composition & method & conventional cell volume \\
\hline
YbPt3 (Pm-3m, 4 atoms per cell, diffraction) & experiment & 67.97 Å³, or 16.99 Å³ per atom \\
ZnH6C4O6 (P21/c, 34 atoms per cell, 298 K, diffraction) & experiment & 308 Å³, or 9.06 Å³ per atom \\